formula & space group & system & functional & result & expt. \\
\hline
Cd$_3$Te$_2$Cl$_2$ & I2$_1$3, no. 199 & - & r2SCAN+rVV10 & mean atomic volume 28.4 Å³/atom & - \\
bronze-phase TiO$_2$ & - & - & vdW-DF3-opt2 & total magnetic moment per atom 0.00 μB/atom & - \\
Ru2BeSi & Fm-3m & - & isotropic Eliashberg theory in PBEsol & isotropic Eliashberg T$_c$ 0.6 K & - \\
BaHgO$_2$ & R-3m, no. 166 & - & HSE06 & calculated E$_g$ 3.98 eV & - \\
Mg$_2$ZnO$_3$ & I4/mmm, no. 139 & (001) biaxial strain, ε = +0.75% & PBE & harmonic mean of the directional hole effective masses 0.852 mₑ & - \\
LiPaO$_3$ & I4$_1$/amd, no. 141 & - & PBE & total magnetic moment per atom 0.00 μB/atom & - \\
ThGa$_2$ & P6/mmm, no. 191 & - & r2SCAN & minimum over directions of the r2SCAN phonon-limited resistivity ρ at 300 K 18.83 μΩ-cm; r2SCAN electrical resistivity anisotropy ratio (max/min) 1.6; ρ$_{ph}$(77 K) from Ziman's formula with r2SCAN 4.21 μΩ-cm; r2SCAN phonon-limited TCR at 300 K 0.349 % per K; Drude mean free time of electrons at 300 K from the r2SCAN functional 27.6 fs; r2SCAN plasma frequency 2.87 eV & - \\
TiCu2P & Cmcm & - & r2SCAN & formation energy per atom -0.63 eV atom⁻¹ & - \\
Ir$_3$TeI$_3$Br$_4$ & P3m1, no. 156 & - & r2SCAN & mean atomic volume 30.1 Å³/atom & - \\
Pd$_2$Cu$_2$Au$_5$In$_3$ & P4/mmm, no. 123 & - & r2SCAN & B$_0$ 131 GPa & - \\
Bi$_4$NiCoO$_8$ & P-1, no. 2 & - & r2SCAN+U & calculated smallest direct band-gap energy E$_g$,dir 2.52 eV & - \\
Np$_2$O$_2$Te & I4/mmm, no. 139 & - & PBE & largest atom-resolved magnetic moment 3.23 μ_B; saturation magnetisation μ_0M_s 0.95 T; magnitude of the spin polarization at the Fermi level 100 %; energy by which FM order is favored over the best competing order 52 meV per magnetic atom & - \\
zinc-blende AlAs & - & (110) biaxial strain, ε = -0.8% & PBEsol & mean atomic volume 22.6 Å³/atom & unstrained AlAs (F-43m): volume = 22.67 Å³/atom (diffraction) \\
Sr4H4I3Br & P3m1 & - & r2SCAN+rVV10 & theoretical density 3.85 g/cm3; energy above the convex hull of competing phases 150 meV atom⁻¹; crystal binding energy relative to isolated atoms 3.21 eV atom⁻¹ & - \\
khatyrkite (CuAl$_2$) & - & compare: structure & LDA & V$_{LDA}$ 14.04 Å³/atom; LDA formation energy -0.189 eV atom⁻¹ & volume = 14.96 Å³/atom (diffraction), formation enthalpy = -40.2 kJ/mol, or -0.139 eV/atom (θ) \\
Ra(PF$_6$)$_2$ & P-1, no. 2 & start: r²SCAN & G₀W₀@r2SCAN & smallest vertical quasi-particle gap at the G₀W₀ level with an r²SCAN reference 13.11 eV; difference between the direct and fundamental band gaps (G0W0 from r2SCAN) 0.00 eV & - \\
RhGa (B2) at Ga richness 0.68 & - & - & PBE (five facets) & proportion of the predominant facets 67.8 %; average electronic work function (EWF) 4.64 eV; workfunction spread 235 meV & - \\
LaSe$_2$ & P4/nmm, no. 129 & - & r2SCAN+rVV10 & formation energy per atom -2.01 eV atom⁻¹ & - \\
Rh$_3$TbB$_2$ & P6/mmm, #191 & - & PBE & theoretical density 10.18 g/cm3; energy above the convex hull of competing phases -4 meV atom⁻¹; DOS at the Fermi level 0.37 per eV per atom & - \\
InGaPAs & P-4m2 & -0.75% biaxial strain in the (001) plane & PBEsol & harmonic mean of the directional hole effective masses 0.078 mₑ; strain energy E$_s$ 0.895 meV atom⁻¹; mean in-plane stress (negative in compression) -0.769 GPa & - \\
CsFeZrTe$_3$ & Cmcm, no. 63 & - & r2SCAN & formation energy per atom -0.89 eV atom⁻¹ & - \\
KNaMg$_2$H$_3$F$_3$ & R-3m, no. 166 & - & HSE06 & calculated smallest direct band-gap energy E$_g$,dir 5.84 eV & - \\
Na$_4$H$_3$I & Pm-3m, no. 221 & - & PBEsol & isotropic aggregate V$_S$ 2.430 km/s; θ$_D$ from elastic constants 284.9 K & - \\
SnSi$_6$C$_7$ & R3m, no. 160 & pressurized to 4 GPa & PBE & average electron effective mass 0.43 mₑ & - \\
AgGaGeSe$_4$ & I-4, no. 82 & - & r2SCAN+rVV10 & theoretical density 5.41 g/cm3; crystal binding energy relative to isolated atoms 3.45 eV atom⁻¹ & AgGaGeSe4 (tetragonal, I-42d): density = 5.389 g/cm³ (calculated from X-ray cell) \\
tetragonal beta-Bi$_2$O$_3$ & - & - & r2SCAN & mean atomic volume 17.4 Å³/atom & volume = 16.91 Å³/atom (diffraction) \\
Sc$_2$O$_3$ & Fddd, no. 70 & NM calculation & r2SCAN+U & theoretical density 3.61 g/cm3 & Sc2O3 (cubic, Ia-3): density = 3860 kg/m³, or 3.86 g/cm³ \\
Bi$_2$O(SO$_4$)$_2$ & C2, no. 5 & - & PBE & mean atomic volume 16.2 Å³/atom & Bi2O(SO4)2 (P-1): volume = 13.49 Å³/atom (diffraction) \\
3C-SiC & - & (110)-oriented surface, 6.2 Å film with H-terminated surfaces & HSE06@PBE & calculated smallest direct gap 3.433 eV & bulk SiC (cubic, F-43m): smallest direct gap = 6.0 eV (300 K) \\
ordered In$_{0.5}$Ga$_{0.5}$Se & P-3m1, no. 164 & sheet, 2L & LDA & cleavage energy 0.15 J m-2 & - \\
ReGa$_3$ & Cmmm, no. 65 & - & r2SCAN, from the Fermi surface & ⟨ħω_p⟩ 0.79 eV & - \\
scheelite-type BaMoO$_4$ & I4$_1$/a, no. 88 & - & r2SCAN & mean atomic volume 16.8 Å³/atom & volume = 16.67 Å³/atom (298 K, diffraction) \\